First-principles data

crystal & space group & system & method & remark & result & measured \\
\hline
C$_{12}$H$_{12}$CoN$_{10}$O$_{2}$ & Aea2 & - & r²SCAN+rVV10 shifted to the HSE06 gap & - & long-wavelength refractive index 1.72; high-frequency dielectric constant ε$_{∞}$ 2.96; index of refraction at 589 nm 1.75; optical birefringence (λ → ∞) 0.262; 589 nm birefringence 0.288; V$_{d}$ 34 & - \\
amorphous Nb72Ge14Zr14 oxide & - & - & r²SCAN+rVV10 & a learned potential made the glass & constant-volume specific heat (harmonic approximation, 500 K) 0.577 J g⁻¹ K⁻¹; constant-volume specific heat (harmonic approximation, 600 K) 0.598 J g⁻¹ K⁻¹ & - \\
non-crystalline Sn$_{15.5}$In$_{11.4}$Ga$_{10}$O$_{63.1}$ & - & - & r²SCAN+rVV10 & a learned potential made the glass; this method failed its lab check; its conductivities tend to be low & Allen–Feldman κ at 100 K 0.443 W/(m K); Allen–Feldman κ at 150 K 0.591 W/(m K); Allen–Feldman κ at 200 K 0.693 W/(m K); Allen–Feldman κ at 250 K 0.764 W/(m K); Allen–Feldman κ at 400 K 0.876 W/(m K); Allen–Feldman κ at 500 K 0.910 W/(m K) & - \\
Sc$_{4}$Ba$_{3}$O$_{9}$ & R-3m & K$_{Ba}$, Wyckoff position 6c at (0, 0, 0.42) & HSE06 & further charges may be stable & charge-state transition level (+1/0) referenced to the VBM 0.28 eV; charge-state transition level (+1/0) under the CBM 4.67 eV; charge-state transition level (0/−1) referenced to the VBM 0.34 eV; charge-state transition level (0/−1) under the CBM 4.62 eV & - \\
ordered AgInSe$_{1.5}$S$_{0.5}$ & Pm & - & optB86b-vdW & - & calculated band gap E$_{g}$ 0.0 eV & - \\
Al$_{2}$CaO$_{4}$ & P2$_{1}$/m & +2.4% strain along the [100] axis, no transverse cell relaxation & PBEsol & - & minimum optical phonon frequency ω$_{min}$ at the Γ point (imaginary modes negative) 137.7 cm⁻¹; one-third of the trace of the high-frequency dielectric tensor 3.333; direction-averaged n(0) 1.826 & unstrained Al2CaO4 (P21/c): refractive index = 1.643 (at 589 nm, single value) \\
Bi$_{8}$Se$_{9}$ & R-3m & aluminum dissolved at low concentration & r²SCAN+rVV10 & it replaces Bi; with a chemical potential of 0.0 eV for the replaced atom & ΔH$_{sol}$ (elemental solute reference) -0.74 eV & - \\
TaCaO$_{2}$N & Pmc2$_{1}$ & at the r2SCAN geometry & G0W0 from HSE06 & - & calculated band gap E$_{g}$ 3.2 eV & TaCaO2N (orthorhombic perovskite, Pnma): band gap = 2.4 eV (powder, diffuse reflectance) \\
Rb$_{2}$Sb$_{2}$OF$_{10}$ & P2$_{1}$/c & - & r2SCAN & - & m$_{e}$* (DOS) 0.84 m0; conduction band effective density of states N$_{c}$ at 300 K 1.9e+19 cm^-3; energy distance from the lowest conduction band to the next 0.21 eV; DOS effective mass m*$_{DOS}$ (holes) 36 m0; N$_{V}$ (300 K) 5.4e+21 cm^-3; energy separation ΔE to the next valence band 0.00 eV & - \\
In$_{2}$ZnAu$_{2}$Se$_{4}$S & Cm & - & PBEsol+D3(BJ) & doubtful: it includes the strain energy of another functional's geometry & formation energy per atom -0.3 eV per atom & - \\
NiTh$_{2}$B$_{10}$ & Pbam & - & r2SCAN & - & ε$_{1}$ at 633 nm -1.7; imaginary dielectric function ε$_{2}$(633 nm) 11 & - \\
Ir$_{2}$Sc$_{3}$ & I4/mmm & - & G0W0 from r²SCAN & - & G0W0 electron lifetime at 2 eV 5.1 fs; λ$_{IMFP}$ of electrons at an energy of 2 eV (G0W0) 1.3 nm; λ$_{IMFP}$ of electrons at an energy of 5 eV (G0W0) 0.5 nm; G0W0 hole lifetime at 2 eV 9.3 fs; hole λ$_{inel}$ (2 eV, G₀W₀) 3.9 nm & - \\
GaZn$_{2}$Cu$_{4}$Mg & P4/mmm & - & LDA & - & D(E) averaged from about 0.2 eV below to about 0.2 eV above E$_{F}$ 0.218 states/eV per atom & - \\
ordered CuIn$_{0.5}$Ga$_{1.5}$ & P-4m2 & - & r2SCAN & - & hyperbolic bandwidth 0.00 eV; interband ε$_{2}$ averaged over 800–2500 nm 27 & - \\
WO & P-3m1 & - & r2SCAN & - & mean atomic volume 13 A^3/atom & - \\
CoHfAs$_{2}$ & P4/nmm & - & r2SCAN & - & ε$_{1}$ at 633 nm -3.9; imaginary dielectric function ε$_{2}$(633 nm) 21 & - \\